DFT results

compound & symmetry & case & theory & remark & result & lab value \\
\hline
ullmannite-type BiIrS & - & - & r²SCAN+rVV10 & - & net spin moment 0.0 μB per atom & - \\
20 um 3C-C with 2E15/cm3 doping & - & - & VASP (PBE) & - & V$_{BR}$ 3530 V; field strength for an electron impact ionisation rate of 10⁴ per cm 5.71 MV/cm; hole impact ionization threshold energy 6.28 eV & - \\
NaTaO$_2$ & P6$_3$/mmc & point defect $\mathrm{H_{i}}$ & the study of a defect (r²SCAN, against HSE06's band edges) & - & E$_{form}$ (mid-gap Fermi level, growth conditions favoring the defect) 2.60 eV & - \\
ferroelectric LiNbO$_3$ & R3c & at a pressure of 8 GPa & PET-OMAD-S (machine-learned potential) & without LO-TO splitting & highest phonon wavenumber at q = 0 (without LO–TO splitting) 890 cm^-1 & LiNbO3 (R-3) at ambient pressure: highest zone-centre phonon 738 cm⁻¹ (powder, Raman scattering) \\